orthorhombic Mg$_7$Ag$_5$In (space group Imm2) by r²SCAN -> V/N 20.0 Å³/atom
orthorhombic Y(OH)S (space group Pnma) by r²SCAN -> V/N 13.9 Å³/atom
orthorhombic PdAg$_2$Ga (space group Fmmm) by GGA-PBEsol -> V/N 15.7 Å³/atom
monoclinic Na$_2$YBiO$_4$ (space group P2/m) by DFT-LDA -> V/N 13.8 Å³/atom
L-LiTa$_3$O$_8$ by r²SCAN -> V/N 11.4 Å³/atom [observed: LiTa3O8 (C2/c): volume = 11.41 Å³/atom (diffraction)]
monoclinic BaGa$_2$I$_8$ (space group C2/m) by r²SCAN+rVV10 -> V/N 43.5 Å³/atom
rhombohedral PoSe$_2$ (space group R$\bar{3}$m), +2% axial strain in the [1$\bar{1}$00] direction by DFT-LDA -> V/N 27.4 Å³/atom
tetragonal Sc$_4$In$_2$O (space group I4/mmm) by r²SCAN -> V/N 20.5 Å³/atom
D019 Fe3Ga (space group P63/mmc), +1.6% biaxial strain in the (10-10) plane by PET-OMat-S (machine-learned potential) -> V/N 12.4 Å³/atom [observed: unstrained Fe3Ga (Pm-3m): volume = 12.45 Å³/atom (diffraction)]
monoclinic Co$_4$GeN (space group C2/c) by r²SCAN -> V/N 10.5 Å³/atom
tetragonal NaLi$_2$AsS$_4$ (space group I$\bar{4}$2m) by r²SCAN -> V/N 21.0 Å³/atom
Ba2MgMo4O10(SeO3)4 (space group P1) by r²SCAN+U -> V/N 15.4 Å³/atom
BaRh3Sn2 (space group P6/mmm) by r²SCAN -> V/N 21.1 Å³/atom
tetragonal HfFeBC (space group P4/nmm), +4.5% biaxial strain parallel to (001) by GGA-PBEsol (remark: not the ground state) -> V/N 11.0 Å³/atom
monoclinic Ga$_2$HfTaN$_5$ (space group Pc) by r²SCAN -> V/N 11.5 Å³/atom
monoclinic KLiInCl$_5$ (space group C2/c) by r²SCAN+rVV10 -> V/N 26.1 Å³/atom
MoRh (space group P4/mmm) by r²SCAN -> V/N 14.5 Å³/atom
Pt$_3$In$_{0.5}$Mn$_{0.5}$ (space group Pm$\bar{3}$m), random mixed crystal by r²SCAN -> V/N 15.6 Å³/atom
cubic Ba$_4$O$_3$ (space group P$\bar{4}$3m), +3.6% biaxial strain parallel to (111) by HSE -> V/N 32.8 Å³/atom
monoclinic Mg$_2$HfZrSb$_4$ (space group P2/m) by r²SCAN -> V/N 25.6 Å³/atom
tetragonal Au$_3$GaBi$_2$ (space group I4/mmm) by GGA-PBEsol -> V/N 23.1 Å³/atom
monoclinic Rb$_2$Li$_2$ThO$_4$ (space group C2/m), +2.25% biaxial strain parallel to (010) by r²SCAN+D3(BJ)-ATM -> V/N 16.5 Å³/atom
Hf2TaS2Se4 (space group P3m1) by r²SCAN+D3(BJ) -> V/N 23.2 Å³/atom
rhombohedral Ca$_2$RuC$_6$ (space group R$\bar{3}$m) by HSE -> V/N 16.2 Å³/atom
triclinic CH$_3$F$_2$NOS (space group P$\bar{1}$), under an applied pressure of 0.5 GPa by r²SCAN+D3(BJ) -> V/N 10.6 Å³/atom
Mg4W2O9 (space group C2/c) by r²SCAN+U -> V/N 10.7 Å³/atom
cubic HfRuIrAl (space group F$\bar{4}$3m) by r²SCAN -> V/N 15.2 Å³/atom
monoclinic RhSbTe (space group P2$_1$/c) by r²SCAN -> V/N 23.2 Å³/atom
orthorhombic BeZn$_3$Se$_2$Te$_2$ (space group Pmm2), under an applied pressure of 3 GPa by r²SCAN-L -> V/N 23.0 Å³/atom
RhNiCuAl3 (space group Amm2) by r²SCAN+rVV10 -> V/N 13.0 Å³/atom
La2Mg16Al (space group R3m) by r²SCAN -> V/N 24.3 Å³/atom
Sc3S (space group Cmcm), -1.5% uniaxial strain along [010] by r²SCAN -> V/N 19.9 Å³/atom